When Sn2GeSi2 in R-3m, No. 166 is calculated with r2SCAN, the formation enthalpy is 0.16 eV/atom.

We ran r2SCAN on titanite-type CaSi2O5 in C2/c, No. 15 and found that its formation enthalpy is -3.15 eV/atom. In experiments on CaSi2O5 (P-1), the formation enthalpy is -3.217 eV per atom (by high-temperature oxide melt calorimetry).

We ran r2SCAN on Li4Ge3SiO10 in P1, No. 1 and found that its formation enthalpy is -2.21 eV/atom.

We ran r2SCAN on Ba3BiPd2O9 in C2/c, No. 15 and found that its formation enthalpy is -1.75 eV/atom.